Simulation summary

Calculations on RbNaCd2Sb2 in P-3m1, trigonal with r²SCAN+rVV10 yield an energy above the ground-state hull of 18 meV atom⁻¹, a cohesive energy of the solid of 2.16 eV/atom, a density of 5.24 g/cm3 and a DFT+SOC formation energy of -0.454 eV/atom.
With r²SCAN, we obtain for Hf4Cu2In5 in P2/m a Cu-site Vzz of 3.20 ×10²¹ V/m², an EFG asymmetry (Cu) of 0.55, a magnitude of CQ(Cu) of 17.0 MHz and a highest zero-field quadrupole resonance frequency of the Cu nuclei of 8.93 MHz.
Calculations on Na2HgSiS3Se in Cm, monoclinic (on the lattice of Ag2HgSiS3Se) with evGW0@PBEsol yield a calculated band-gap energy of 2.6 eV.
With r²SCAN, we obtain for Zr3Te in I-4, tetragonal a ρλ figure of merit along the worst transport axis of 53.9 ×10⁻¹⁶ Ω m².
With PET-OMat-S (machine-learned potential), we obtain for Y4Au3Li in P4/mmm, tetragonal a min. optical phonon freq. at Γ (imag. as negative) of 34.82 cm⁻¹.
With r²SCAN, we obtain for Ni6GeTe2 in I4mm, tetragonal an atomic volume of 14 Å³/atom.
Calculations on Sr2OIBr in C2/m, monoclinic with r²SCAN+rVV10 yield a CB effective mass me* at 18° from the a* direction of 0.34 m_e, an electron effective mass along b of 0.40 m_e and a me* at 18° from c of 0.41 m_e.
With GLLB-SC, we obtain for Mg2Cd6S7Se in P3m1, trigonal a calculated band-gap energy of 2.2 eV.
Calculations on p-type conduction in IrSe2 in Pnma, orthorhombic with r²SCAN + spin-orbit coupling (remark: The undoped crystal's own electrons and holes change the coefficient by 10 μV/K or more up to 10²¹ per cm³ at 300 K, up to 10²¹ at 600 K and up to 10²¹ at 900 K, and the second set's often at heavier doping and lower temperature too. Those values hang on the overlap, and on giving electrons and holes the same relaxation time. r2SCAN can close a real gap. HSE06 gives these bands no gap) yield a Seebeck coefficient (1e+18 cm⁻³ doping, 300 K) of 19 μV K⁻¹, a Seebeck coefficient (1e+19 cm⁻³ doping, 300 K) of 19 μV K⁻¹, a Seebeck coefficient (1e+20 cm⁻³ doping, 300 K) of 22 μV K⁻¹ and a Seebeck coefficient (1e+21 cm⁻³ doping, 300 K) of 25 μV K⁻¹.
Calculations on MgZr4Se8 in C2/m, monoclinic with r²SCAN yield a volume-normalized absorption cross section of a small nanosphere in water (400–700 nm) of 15 μm²/μm³ and a volume-normalized absorption cross section of a small nanosphere in water (700–1350 nm) of 8.4 μm²/μm³.
Calculations on AgCu2AsTe4 in I-42m, tetragonal with r²SCAN+rVV10 yield an average Bader volume of Ag of 24.5 Å³, an average Bader volume of Cu of 16.7 Å³, an average Bader volume of As of 24.4 Å³ and an average Bader volume of Te of 34.5 Å³.
With r²SCAN, we obtain for CrSb2 in Pnnm, orthorhombic a B/G ratio of 1.46, a longitudinal wave speed cL of 4.28 km/s, a transverse acoustic velocity of 2.56 km/s, an average sound velocity of 2.84 km/s, a ΘD of 295 K and a κ_min of 0.64 W/mK. In the lab, it shows a Debye temperature of 281 K (orthorhombic marcasite, single crystal, calorimetric, heat capacity).
Calculations on ordered ScTe0.5S0.5 in R3m, rhombohedral with HSE06 (remark: without LO-TO splitting) yield a maximum zone-center phonon frequency (no LO-TO splitting) of 339 cm⁻¹.
Calculations on NiTiO3 in P1, triclinic with r²SCAN+U shifted to the HSE06 gap yield an optical absorption edge at 1 μm⁻¹ (direct transitions only) of 3.67 eV, a calculated absorption onset energy minus bandgap of 0.12 eV, an optical absorption edge at 10 μm⁻¹ (direct transitions only) of 4.30 eV, a linear absorption coefficient (direct transitions, 589 nm) of 0.00 per μm and a theoretical maximum power conversion efficiency of a 0.5 μm thick solar cell from direct absorption of 0.6 %.
Calculations on V(Sn) in PtSnTe in Pca21, orthorhombic (in the growth that favours it most) with r²SCAN with HSE06 band edges yield a defect formation energy with EF halfway between the VBM and CBM of 2.81 eV.
With OFR2, we obtain for Hf2TaRu in P4/mmm, tetragonal a ΔEf of -0.3 eV/atom.
Calculations on geikielite (MgTiO3) in R-3 with PBE0 yield a calculated band-gap energy of 6.1 eV. In the lab, MgTiO3 (R-3) shows a band gap of 3.7 eV (298 K).
With r²SCAN, we obtain for chalcopyrite ZnGeN2 (at 300 K) an upper cut-off frequency enclosing 50% of the integrated spectral thermal conductivity κ(ω) of 79 cm⁻¹ and an upper cut-off frequency enclosing 90% of the integrated spectral thermal conductivity κ(ω) of 166 cm⁻¹.
Calculations on Cr2Sn in I4/mmm with HSE06 yield a density of states N(E) averaged over approximately EF ± 0.2 eV of 0.513 states/eV per atom, a Fermi-surface average of vF of 4.410 10⁵ m/s, a VRH shear modulus G of 106.4 GPa, an E_VRH of 270.2 GPa, a single-crystal elastic constant C11 of 361.4 GPa and a single-crystal elastic constant C12 of 101.4 GPa.
With r²SCAN, we obtain for CoInZrSe3 in Cmcm, orthorhombic an energy offset ΔE to the next same-spin valence band of 0.24 eV.
Calculations on the Al(110) [Fm-3m]/La2Zr2O7(110) [Fd-3m] interface with r²SCAN+rVV10 with HSE06 band edges (remark: this method failed a lab check: a barrier's change between two metals on one substrate) yield an Ec − EF at the interface of 1.07 eV and an EF − Ev at the interface of 4.47 eV.
Calculations on Pb2HfNbO6 in I4mm, tetragonal with r²SCAN yield a density of 9.323 g/cm3, a nearest-neighbor distance averaged over all atoms of 2.125 Å, a unit-cell edge length a of 5.825 Å, a c-axis length of 8.206 Å and a shortest Pb nearest-neighbor distance of 2.593 Å.
Calculations on La2Pd2Te in P4/mbm, tetragonal with r²SCAN+rVV10 (remark: metallic, and in good metals electrons carry most of the heat) yield a B/G ratio of 3.21, a longitudinal wave speed cL of 3.68 km/s, a transverse acoustic velocity of 1.73 km/s, an average sound velocity of 1.95 km/s, a ΘD of 199 K and a κ_min of 0.47 W/mK.
Calculations on MoCrIr2 in Pmm2, orthorhombic with r²SCAN yield a magnitude of CQ(Cr) of 5.37 MHz and a highest zero-field quadrupole resonance frequency of the Cr nuclei of 2.85 MHz.